DFT results

When CsGdCdS3 (Cmcm) is calculated with r²SCAN+rVV10, the formation energy is -1.68 eV per atom. When TiGeTe4 (Cmc21) is calculated with r²SCAN+rVV10, the field gradient Vzz (Ti) is -2.87 ×10²¹ V/m², the field gradient's asymmetry (Ti) is 0.26, the quadrupole coupling size (Ti) is 17.2 MHz, the highest NQR line (Ti) is 3.65 MHz, the field gradient Vzz (Ge) is -11.0 ×10²¹ V/m² and the field gradient's asymmetry (Ge) is 0.36. We ran r²SCAN+DMFT at 600 K with a fixed double counting on TiMnGa2 (P4/mmm) (double counting: fixed, bands: r2scan, kelvin: 600) and found that its resistivity's change with a tenth of the assumed scattering rate is 21 %, its paramagnet's power factor at 600 K by DMFT is 0.0 μW/(cm K²) and its electrons' thermal conductivity at 600 K by DMFT is 12.1 W/(m K). We ran DFT (r2SCAN) on antiperovskite Y3SnC and found that its phonon energy below which half of the resistivity at 77 K lies is 14 meV. We ran DFT-PBEsol on a neutral S-on-Te antisite (site 2 of 4) in Cd8STe7 (Amm2) (32-atom cell, from the pure elements) and found that its formation energy is -0.14 eV. When Sn3P4 (P-43m) is calculated with OFR2, the mean electron effective mass is 0.32 electron masses. We ran DFT (r2SCAN) on NaBaPaO4 (Imma) and found that its computed band gap is 3.65 eV. We ran r²SCAN+U+rVV10 on CrI2F2 (Cmmm) and found that its net magnetic moment is 0.00 μB per atom. When paolovite (Pd2Sn) is calculated with DFT (r2SCAN), the resistivity at 300 K is 19.0 μΩ cm. We ran DFT (r2SCAN) on CaMnHf2Se6 (C2) and found that its net magnetic moment is 0.00 μB per atom. When CaTi2Bi2O (P4/mmm) is calculated with DFT (r2SCAN), the plasma frequency is 1.59 eV, the rms Fermi velocity is 2.99 ×10⁵ m/s and the resistivity times mean free path is 62.7 ×10⁻¹⁶ Ω m². We ran r²SCAN+rVV10 on Ge5As31Se64 glass (at.%) (remark: a learned potential made the glass) and found that its density is 4.334 g/cm³, its Young's modulus is 14.236 GPa, its mean coordination is 2.420, its mean bond length is 2.413 Å and its formation energy is -0.058 eV/atom. We ran hybrid DFT (HSE06) on interstitial bromine (Br_i) diffusion in monoclinic HfO2 (1+ charge state) (remark: this method missed its lab check) and found that its migration barrier (within the (1 0 0) plane) is 1.69 eV. When Hf2TaVS8 (P3m1) is calculated with PBEsol+DMFT, the largest lasting moment of a d shell in the paramagnet is 1.123 μB, the largest instantaneous moment of a d shell is 2.015 μB and the mass enhancement of the quasiparticles is 1.952. We ran SevenNet-0 (machine-learned potential) on cubic perovskite SrWO3 and found that its volume is 13.8 Å³ per atom. When Ca3Ni3Ga8 (Immm) is calculated with DFT (r2SCAN), the interband ε2 (3 eV) is 15 and the interband ε2 (5 eV) is 7.1. We ran r²SCAN+U on Na3Li3Ti2F12 (P-1) and found that its volume is 11.9 Å³ per atom. Experiment gives Na3Li3Ti2F12 (Ia-3d) a volume of 12.20 Å³/atom (diffraction). When MgCu4Ag (F-43m) is calculated with DFT (r2SCAN), the plasma frequency is 6.32 eV, the rms Fermi velocity is 8.34 ×10⁵ m/s and the resistivity times mean free path is 10.9 ×10⁻¹⁶ Ω m². We ran DFT (r2SCAN) on BaPtP (P-6m2) and found that its absorption of a small sphere in water (400 to 700 nm) is 32 μm²/μm³ and its absorption of a small sphere in water (700 to 1350 nm) is 5.4 μm²/μm³. We ran DFT-PBEsol on LaAg2AlPb (I4mm) ((1,1) superlattice) and found that its density of states within about 0.4 eV of the Fermi level is 0.407 states/eV per atom. We ran r²SCAN+rVV10 on Bi4VTe7 (P-3m1) and found that its isochoric specific heat at 298 K is 0.165 J/(g K). We ran DFT-PBEsol on CrC (Cmcm) (on the lattice of CrB) (remark: without LO-TO splitting) and found that its highest zone-center phonon frequency is 507 cm⁻¹. We ran DFT-PBEsol on LiTiIrSn (F-43m) and found that its volume is 15.2 Å³ per atom. We ran r²SCAN+rVV10 on a Ba12Ga3O4(100) slab (Im-3) (terminated by Ba4Ga3 over 2 Ba) and found that its work function is 2.51 eV. When BaLaAg4 (Pmmm) is calculated with DFT (r2SCAN), the nearest neighbours (Ag–Ag) is 2.71 Å, the nearest neighbours (La–Ag) is 3.38 Å and the nearest neighbours (Ba–Ag) is 3.45 Å. When Ni3Pt (P4/mmm) is calculated with DFT (r2SCAN), the absorption of a small sphere in water (400 to 700 nm) is 14 μm²/μm³ and the absorption of a small sphere in water (700 to 1350 nm) is 3.0 μm²/μm³. When SrMg2P2O8 (P-3) is calculated with WC, the computed smallest direct gap is 4.903 eV. We ran DFT (r2SCAN) on SrMg2Cu4 (I4/mcm) and found that its interband ε2 (3 eV) is 7.4 and its interband ε2 (5 eV) is 3.4. When ordered Cu3Sn0.5Ge0.5 (P-6m2) is calculated with DFT (r2SCAN), the resistivity times mean free path along worst axis is 10.9 ×10⁻¹⁶ Ω m². We ran r²SCAN+rVV10 on As2Te (P-3m1) and found that its formation energy is 0.05 eV per atom. We ran DFT (r2SCAN) on ScZrZn4 (Immm) and found that its permittivity at 633 nm (ε1) is -4.7 and its permittivity at 633 nm (ε2) is 13. When a two-dimensional crystal of Ni2SnTe2 (bilayer, 180° twist, Te on top of Te) is calculated with rev-vdW-DF2, the density of states within about 0.2 eV of the Fermi level is 0.643 states/eV per atom.